Simulation summary

With LDA+SOC, we obtain for the (11-20) surface plane of rhombohedral ordered LaP0.5As0.5 (R-3m) (d_slab = 8.5 Å) a surface electron affinity (EA) of 3.5 eV.
Calculations on orthorhombic SrAg6O4 (Pnna) with HSE06 yield an ε_inf of 5.75, a n of 2.40, a birefringence magnitude of 0.005, a sub-bandgap reflectance of 0.169 and an electronic dipole polarizability of 26.5 Å³ per formula unit.
With AMSET, without screening, in r2SCAN with spin-orbit coupling, we obtain for wurtzite-stannite Cu2MgSiSe4 (temperature: 600, carriers: holes, doping: 19) a μ_p at 600 K from AMSET of 10 cm²/Vs, a p-type Seebeck coefficient S (10¹⁹ cm⁻³, 600 K, AMSET) of 438 μV K⁻¹ and a maximum p-type power factor at 600 K from AMSET of 7.9 μW/(cm K²).
Calculations on a Va_Ge center in yavapaiite-type BaGe(PO4)2 with r2SCAN with HSE06 band edges yield a ZPL energy for electron capture by the -3 charge state of 2.25 eV, a lattice reorganization energy λ (e⁻ capture, initial q = -3) of 1.45 eV, an average vibrational quantum for electron capture by a centre of charge -3 of 108 meV, a lower bound on the Huang–Rhys factor S for electron capture in charge state -3 of 13.3 and a classical barrier for electron capture by multiphonon emission at a center of charge -3 of 0.11 eV.
With MACE-MPA-0 (machine-learned potential), we obtain for hexagonal PtAu4In (P-6m2) a formation energy from the elements of 0.0 eV/atom.
Calculations on Pm-3n Mo3Ge(110) on F-43m BeTe(110) with r2SCAN+rVV10 yield a minimum distance across the interface d_min of 2.36 Å and a dipole potential step across the interface of -0.0756 eV.
With r2SCAN, we obtain for rhombohedral Mg2ScNbO6 (R3) (remark: signs depend on the cell's orientation) an electro-optic coefficient r33 of 13.3 pm/V, an electro-optic coefficient r51 of 2.71 pm/V, an electro-optic coefficient r22 of -2.10 pm/V, an electro-optic coefficient r13 of 1.69 pm/V, an electro-optic coefficient r11 of 1.06 pm/V and an electro-optic coefficient r41 of 0.24 pm/V.
With r2SCAN+rVV10, we obtain for tetragonal SrCa2GaN (P4/mmm) a mean net atomic charge of Sr from Bader analysis of 1.30 e, a mean net atomic charge of Ca from Bader analysis of 1.34 e, a mean net atomic charge of Ga from Bader analysis of -1.93 e and a mean net atomic charge of N from Bader analysis of -2.05 e.
Calculations on MgFeInO4 (Imma) (at 600 K) with r2SCAN+U yield a lattice component of thermal conductivity (κ_l) of 8.7 W/(m K), a monoisotopic lattice thermal conductivity of 8.7 W/(m K), a lattice thermal conductivity at a grain size of 100 nm of 5.2 W/(m K), a lattice component of thermal diffusivity of 2.6 mm²/s, a volumetric heat capacity at constant volume of 3.34 MJ/(m³ K) and an anharmonic linewidth/frequency (heat-capacity-weighted, %) of 2.7.
Calculations on Mg5Pt6Zn (Immm) with r2SCAN yield a mean net atomic charge of Mg from Bader analysis of 1.63 e, a mean net atomic charge of Pt from Bader analysis of -1.46 e and a mean net atomic charge of Zn from Bader analysis of 0.61 e.
Calculations on monoclinic Ag2Ti4O9 (C2/m) with r2SCAN with spin–orbit coupling yield a 900 K conductivity-to-relaxation-time ratio (undoped) of 4.9e-05 ×10¹⁸ per Ω m s.
With N12, we obtain for trigonal MgLaCu2P2 (P-3m1) (remark: doubtful: it relaxed to a cell whose proportions differ from the given one's by over 8%) a lowest zone-centre optic mode frequency (negative when imaginary) of 99.17 1/cm.
Calculations on stannite-type Ag2ZnSnS4 with r2SCAN yield a CBM effective mass of 0.16 m0.
With r2SCAN, we obtain for Sc2InAl5 (Amm2) a Drude plasma energy ħΩ_p of 4.86 eV, a r.m.s. Fermi speed of 5.96 ×10⁵ m/s, an interconnect figure of merit ρλ of 13.0 ×10⁻¹⁶ Ω m², a minimum unscreened plasma frequency of 4.63 eV, an ω_p,max of 5.14 eV and a ρλ product along the best axis of 11.9 ×10⁻¹⁶ Ω m².
With HSE06, we obtain for orthorhombic Zr2CrN3 (Immm) an electronic density of states near the Fermi level (within about 0.2 eV) of 0.210 states/eV per atom, a spin polarization near the Fermi level of -0.19 % and a largest atomic spin magnetic moment of 2.856 Bohr magnetons.
Calculations on monoclinic Ag8Zn2Sn (C2/m) with r2SCAN yield a resistivity × MFP, worst axis of 14.3 ×10⁻¹⁶ Ω m².
Calculations on monoclinic Ca6MgAg5 (P2/m) with r2SCAN yield an optical dielectric constant (real part, 633 nm) of -8.0 and an ε_2 at 633 nm of 7.4.
With HSE06, we obtain for orthorhombic Fr3AgF4 (Immm) a theoretical electronic band gap of 3.7 eV.
With r2SCAN with spin–orbit coupling, we obtain for p-type carriers in monoclinic InB3O6 (C2) a Seebeck coefficient α for a doping density of 1e+18/cm³ at 300 K of 635 μV K⁻¹, a Seebeck coefficient α for a doping density of 1e+19/cm³ at 300 K of 437 μV K⁻¹, a Seebeck coefficient α for a doping density of 1e+20/cm³ at 300 K of 245 μV K⁻¹ and a Seebeck coefficient α for a doping density of 1e+21/cm³ at 300 K of 87 μV K⁻¹.
With r2SCAN, we obtain for triclinic RbMn5S8 (P1) an effective hole mass along a direction 4° from the a axis of 0.76 m0, a hole effective mass m_h* at 5° from [010] of 4.4 m0 and a hole effective mass m_h* at 4° from the (001) normal of 12 m0.
With r2SCAN+U shifted to the HSE06 gap, we obtain for rhombohedral RbNa2UCl6 (R3) a refractive index n (λ → ∞) of 1.65, an ε_inf of 2.74, a refractive index at 589 nm of 1.69, a static electronic birefringence of 0.004, a double refraction for 589 nm light of 0.005 and an Abbe number V_d of 24.
With rev-vdW-DF2, we obtain for monoclinic Te2O2SeS (Pm) (remark: doubtful: it relaxed to a cell whose proportions differ from the given one's by over 8%) a harmonic mean of the directional hole effective masses of 0.565 m0, an arithmetic mean of the Voigt and Reuss shear moduli of 19.88 GPa, an E_VRH of 49.47 GPa, a median optical transition energy of 3.249 eV and a ν_VRH of 0.244.
Experimentally, SrWO4 (I41/a) has a highest zone-centre phonon of 921 cm⁻¹ (room-temperature Raman scattering). With N12, we obtain for rhombohedral SrWO4 (R-3m) (remark: without LO-TO splitting) a highest-frequency Γ mode without LO–TO splitting of 821 1/cm.
With r2SCAN+rVV10, we obtain for Hg3AsF6 (P-31m) a volumetric mass density of 8.26 g/cm3, a ΔE vs. competing phases of 14 meV per atom, a cohesive energy of the solid of 2.79 eV/atom and an electronic DOS g(E_F) of 0.08 per eV per atom.
With r2SCAN+rVV10, we obtain for hexagonal WTeSe (P-6m2) an energy above hull (E_hull) of 49 meV per atom, a cohesive energy of the solid of 4.85 eV/atom, a volumetric mass density of 9.38 g/cm3 and a formation enthalpy with spin-orbit coupling of -0.288 eV/atom.
With r2SCAN, we obtain for trigonal Sr2H3Br (P-3m1) a formation energy from the elements of -1.1 eV/atom.
With r2SCAN, we obtain for LaNiCu4 (P-6m2) a Drude plasma energy ħΩ_p of 4.03 eV, a r.m.s. Fermi speed of 4.49 ×10⁵ m/s, an interconnect figure of merit ρλ of 14.7 ×10⁻¹⁶ Ω m², a minimum unscreened plasma frequency of 3.30 eV, an ω_p,max of 5.18 eV and a ρλ product along the best axis of 9.62 ×10⁻¹⁶ Ω m².
Calculations on orthorhombic Cs5Cd2Tl11 (Amm2) with r2SCAN yield an electric field gradient V_zz at Cd of -5.96 ×10²¹ V/m² and an asymmetry parameter of the electric field gradient at Cd of 0.21.
With r2SCAN, we obtain for a RuGa contact to diamond (001) a specific interface energy γ_i of 3.61 J m⁻².
Calculations on Ca2LaAu (Pnma) with r2SCAN yield a magnitude of the La quadrupole coupling constant of 28.2 MHz and a highest nuclear quadrupole resonance frequency of lanthanum of 5.87 MHz.
Calculations on cubic MnTi4Se8 (F-43m) with r2SCAN yield a magnitude of the Ti quadrupole coupling constant of 11.4 MHz and a highest nuclear quadrupole resonance frequency of titanium of 2.44 MHz.
Calculations on Rb2KVH6 (Fm-3m) with r2SCAN shifted to the HSE06 gap yield an E_onset (direct absorption, α = 10/μm) of 5.00 eV, a direct optical absorption coefficient α at λ = 589 nm of 0.00 per μm and a limiting efficiency of a 0.5-micrometre-thick solar cell based on the direct absorption spectrum of 0.9 %.